Crystal; Symmetry; System; Method; Atomic volume [A^3/atom]; experiment
Pd2CuGa; P4/mmm; +1.6% biaxial strain in the (001) plane; hybrid DFT (HSE06); 14.1; -
PbMg15Nb32O96; No. 5; -; DFT (r2SCAN); 11.5; -
CaInSn2; No. 123; -; DFT (r2SCAN); 26.3; -
Y6Sc2CN; P4/mmm; -; DFT (PBEsol); 23.5; -
lithium tetrahydroberyllate; No. 121; -; DFT (r2SCAN); 9.3; Li2BeH4 (P21/c): volume 8.76 Å³/atom (293 K, diffraction)
La3Y2Pd2; C2/m; -; DFT (r2SCAN); 29.8; -
antiperovskite Ba3SnO; Pm-3m; -; AM05; 31.7; volume 32.34 Å³/atom (diffraction)
MnAl2B2; No. 127; -; DFT (PBEsol); 9.6; -
α-BaZn2As2; Pnma; -; DFT (r2SCAN); 23.2; volume 23.19 Å³/atom (diffraction)
Ga2AlN3; No. 36; -; r2SCANh; 11.0; -
Hf3Zr2S6Se4; No. 156; -; rev-vdW-DF2; 23.4; -
NaCuHfSe3; No. 62; -; DFT (r2SCAN); 22.3; volume 22.00 Å³/atom (diffraction)
Cu2InAlTe4; No. 82; -; r2SCAN+rVV10; 28.4; -
Co0.75Zn0.25TiO3; No. 148; random mixed crystal; r2SCAN+U; 10.3; -
LiCoC4O4; No. 215; P = 4 GPa; DFT-LDA; 15.4; -
Y2ScIn3Te6; No. 12; -; r2SCAN+rVV10; 32.2; -